{"formula": "orthorhombic lutetium orthoaluminate", "xc": "r2SCAN+rVV10", "formation energy [eV atom⁻¹]": -3.7}
{"formula": "Ir2CrNb", "sg": "No. 123", "xc": "r2SCAN + spin-orbit coupling", "m_orb(Cr) for M ∥ b [Bohr magnetons]": 0.042}
{"formula": "Y3PrS6", "sg": "No. 11", "case": "at 300 kelvin", "xc": "r2SCAN", "κ_L [W/(m·K)]": 3.5, "lattice thermal conductivity κ_pure of isotopically pure material [W/(m·K)]": 3.5, "polycrystalline lattice thermal conductivity (100 nm grain size) [W/(m·K)]": 2.4, "lattice contribution to the thermal diffusivity [mm²/s]": 2.2, "volumetric heat capacity at constant volume [MJ/(m³ K)]": 1.60, "heat-capacity-weighted anharmonic phonon linewidth as a percentage of frequency": 1.5}
{"formula": "BiInO2S", "sg": "P4mm", "case": "on the lattice of BiGaO2S", "xc": "PBEsol", "lowest zone-center optical phonon frequency (negative if imaginary) [cm-1]": 101.4, "direction-averaged optical dielectric constant": 7.319, "mean long-wavelength refractive index": 2.705, "refractive index difference n_e − n_o": -0.364}
{"formula": "aluminum orthovanadate", "sg": "No. 152", "xc": "r2SCAN", "formation energy [eV atom⁻¹]": -2.8}
{"formula": "C14H10N4O6Zn", "sg": "P-1", "xc": "r2SCAN+rVV10", "electron effective mass [m₀]": 2.00}
{"formula": "HgAg2SiS4", "sg": "No. 31", "case": "sulfur-site vacancy (V_S), crystallographic site 2a located at 0, 0.39, 0.87", "xc": "r2SCAN with HSE06 band edges", "remark": "further charges may be stable", "E(0/+2) - E_VBM [eV]": 0.53, "E_CBM - E(0/+2) [eV]": 1.13}
{"formula": "fcc Cu(110) on cubic BaSnO3(110), lattice match 2", "xc": "r2SCAN+rVV10", "remark": "this method failed a lab check: work of separation", "ideal work of separation (W_sep) [J/m^2]": 1.78}
{"formula": "RaPb2Br6", "sg": "P-31m", "xc": "r2SCAN+rVV10", "average volume per atom [Å³ per atom]": 40}
{"formula": "diaspore (aluminum oxide hydroxide)", "sg": "No. 62", "xc": "r2SCANh", "incompressibility [GPa]": 158, "measured": "bulk modulus 145.3 GPa (ultrasonics by Haussühl)"}
{"formula": "Nb3TiO6", "sg": "No. 148", "xc": "r2SCAN", "Fröhlich α_e": 1.61, "large-polaron binding energy E_p (electrons) [meV]": 108.8, "Fröhlich polaron coupling constant α_h of valence-band holes": 1.77, "large hole polaron binding energy [meV]": 120.2, "high-frequency dielectric constant ε_∞ used in the polaron model": 9.39, "static relative permittivity ε_s entering the polaron model": 22.3}
{"formula": "NbAg3Te2Se2", "sg": "No. 35", "xc": "r2SCAN+rVV10", "hole effective mass along the a axis [m₀]": 0.42, "m_h* (∥ c) [m₀]": 0.52, "hole mass along the b-axis [m₀]": 0.86}
{"formula": "Rb3Cs2Br5", "sg": "No. 12", "case": "electron self-trapping", "xc": "r2SCAN+rVV10", "remark": "no self-trapped carrier was found", "polaron binding energy [eV]": 0.00}
{"formula": "delafossite silver aluminium oxide", "sg": "No. 166", "case": "silicon-on-aluminum substitution (Si_Al)", "xc": "HSE06", "remark": "further charges may be stable", "E(0/+1) - E_VBM [eV]": 2.73, "E_CBM - E(0/+1) [eV]": 0.07}
{"formula": "GaSc4Ge3O4", "sg": "No. 115", "xc": "r2SCAN", "formation energy [eV atom⁻¹]": -2.2}
{"formula": "NbAg2RbCl8", "sg": "No. 2", "xc": "r2SCAN+rVV10", "V_zz(Nb) [×10²¹ V/m²]": 3.20, "EFG asymmetry (Nb)": 0.79, "absolute value of the nuclear quadrupole coupling constant of niobium [MHz]": 24.7, "highest nuclear quadrupole resonance frequency of niobium [MHz]": 3.91}
{"formula": "Pb2CdS3", "sg": "I4/mmm", "xc": "SevenNet-0 (machine-learned potential)", "lowest zone-center optical phonon frequency (negative if imaginary) [cm-1]": -52.93}
{"formula": "LiMn3Al2O6(OH)6", "sg": "C2/m", "xc": "r2SCAN+U+rVV10", "average volume per atom [Å³ per atom]": 9}
{"formula": "Al3Pd2Sm (20-21) surface", "sg": "No. 191", "xc": "r2SCAN", "work function φ [eV]": 4.0}
{"formula": "Li4Au", "sg": "No. 139", "xc": "r2SCAN", "DOS near E_F (about ±0.2 eV) [states/eV per atom]": 0.342}
{"formula": "Ag3Ga2", "sg": "R-3", "xc": "HSE06", "remark": "doubtful", "DOS near E_F (about ±0.4 eV) [states/eV per atom]": 0.211}
{"formula": "Al3Co2Nb", "sg": "No. 123", "xc": "LDA", "DOS near E_F (about ±0.4 eV) [states/eV per atom]": 0.528}
{"formula": "V2SiO4", "sg": "No. 227", "case": "double counting: following, bands: pbesol, kelvin: 600", "xc": "PBEsol+DMFT at 600 K", "spectral weight on magnetic ions normalised to the total at the poorer edge of the DMFT energy gap, assigned 0 if there is no gap or a broad band sets it [%]": 92}
{"formula": "defect chalcopyrite ZnGa2Te4", "sg": "I-4", "case": "(103) surface", "xc": "r2SCAN+rVV10", "specific surface energy [J/m^2]": 0.5}
{"formula": "sulvanite Cu3VS4", "sg": "P-43m", "xc": "HSE06+D3", "calculated minimum direct band gap [eV]": 2.42}
{"formula": "Ga2MnSe2S2", "sg": "No. 5", "xc": "r2SCAN", "calculated minimum direct band gap [eV]": 2.37}
{"formula": "Ta2TiO6", "sg": "No. 12", "xc": "HSE06", "largest sphere-integrated Ti moment magnitude [Bohr magnetons]": 0.66}
{"formula": "SnInSb", "sg": "No. 186", "xc": "r2SCAN+rVV10", "average net Bader charge per In atom [e]": 0.31, "average net Bader charge per Sn atom [e]": 0.19, "average net Bader charge per Sb atom [e]": -0.50}
{"formula": "Ta2MnSe5", "sg": "No. 63", "xc": "r2SCAN+rVV10", "magnetization [T]": 0.20, "spin polarization at the Fermi level [%]": -51}
{"formula": "Mg5WRh6", "sg": "Immm", "xc": "r2SCAN", "ħω_p [eV]": 3.99, "r.m.s. Fermi speed [×10⁵ m/s]": 5.20, "interconnect figure of merit ρλ [×10⁻¹⁶ Ω m²]": 16.8, "lowest free-carrier plasma energy [eV]": 3.36, "ħω_p (max) [eV]": 4.39, "best-axis ρλ [×10⁻¹⁶ Ω m²]": 13.7}
{"formula": "In2Li2SiSe6 (110) surface", "sg": "No. 9", "xc": "r2SCAN", "remark": "perhaps lowered by a distortion", "specific surface energy [J/m^2]": 0.4}
{"formula": "KCdAsO4", "sg": "R-3", "xc": "HSE06", "calculated minimum direct band gap [eV]": 4.23, "calculated fundamental gap including spin–orbit effects [eV]": 4.15}